Table 9. First electron affinity of some elements
Element	EA (kJ/mol)
uranium (U)	30